iron(III) tantalate (FeTaO4) (P2/c, No. 13); HSE06; maximum magnitude of the atomic-sphere moment μ(Fe): 4.06 μB; maximum magnitude of the atomic-sphere moment μ(O): 0.15 μB [expt.: FeTaO4 (P42/mnm): ordered moment 2.96 μB (for Fe, 77 K)]
CuIn4AlSe8 (P-42m, No. 111), absolute temperature 300 K; r²SCAN+rVV10; lattice component of thermal conductivity (κl): 3.0 W/m·K; isotopically pure lattice thermal conductivity: 3.0 W/m·K; lattice thermal conductivity including grain-boundary scattering (100 nm grains): 1.8 W/m·K; thermal diffusivity due to phonons: 2.1 mm²/s; isochoric heat capacity per unit volume: 1.46 MJ/(m³ K); heat-capacity-weighted mean anharmonic linewidth relative to frequency (%): 1.5
Sr2Ca2Zn3Si5 (P-6m2); r²SCAN; CIELAB lightness L*: 74; redness (a*): 0.00; colour coordinate b*: 5; CIE 1976 a,b chroma: 5
melt-quenched amorphous silicon-carbon-hydrogen (76 at.% Si, 6 at.% C and 18 at.% H, ρ = 2.363 g/cm³); r²SCAN+rVV10 (remark: a learned potential made the glass; the alloy has partly unmixed; this method failed its lab check; its conductivities tend to be low); Allen–Feldman thermal conductivity κAF at T = 600 K: 0.700 W/m·K
Zn3Sn (P-1, No. 2); r²SCAN; elastic stiffness C44: 26.6 GPa; elastic stiffness C55: 26.2 GPa; elastic stiffness C66: 37.7 GPa; elastic stiffness C14: -5.3 GPa; elastic stiffness C15: -9.2 GPa; elastic stiffness C16: 3.4 GPa
Mg2GeO4 (Fd-3m), +3% uniaxial strain along [001], other dimensions held; HSE06 (remark: without LO-TO splitting); maximum zone-center phonon frequency (no LO-TO splitting): 757 cm-1 [expt.: unstrained Mg2GeO4 (Fd-3m): highest zone-centre phonon 777 cm⁻¹ (powder, Raman)]
MnFeNiSn (F-43m), 119Sn Mössbauer spectrum; r²SCAN; δ(Sn) relative to CaSnO3 or SnO2: 1.28 mm/s; ΔEQ(Sn): 0.01 mm/s; Sn-site Vzz: -0.113 ×10²¹ V/m²; (Vxx − Vyy)/Vzz at the Sn site: 0.00
ordered Hg0.5Zn0.5S (Pmn21, No. 31), n-type carriers; r²SCAN + SOC; largest ratio of power factor to scattering time at room temperature: 1.3 ×10¹⁰ W/(m K² s); largest ratio of power factor to scattering time at 600 K: 3.6 ×10¹⁰ W/(m K² s); largest ratio of power factor to scattering time at 900 K: 6.6 ×10¹⁰ W/(m K² s)
Cu2ZnCl4 (P-42m); r²SCAN; hole effective mass mh* harmonically averaged over directions: 2.044 m0; frequency of the highest optical mode at Γ in the computed cell: 283.6 cm-1
ordered Sc0.25Al0.75N(100) surface (Amm2, No. 38); band alignment in G0W0 (on r²SCAN's bands); G0W0 ionization potential of the most stable surface: 6.35 eV; surface one-shot GW electron affinity at the most stable facet: 1.78 eV
Ca3Fe2Zr2SiO12 (I41/acd, No. 142); r²SCAN+U shifted to the HSE06 gap; refractive index at 589 nm (E ⊥ c): 1.96; nc(589 nm): 1.95
Y10Al3Bi3 (P-62m, No. 189); r²SCAN; Drude plasma frequency: 1.57 eV; vF,rms: 2.17 ×10⁵ m/s; interconnect figure of merit ρλ: 47.0 ×10⁻¹⁶ Ω m²; ħω_p,min: 1.41 eV; maximum plasma energy ħω_p: 1.64 eV; resistivity scaling figure of merit ρλ for the best axis: 45.5 ×10⁻¹⁶ Ω m²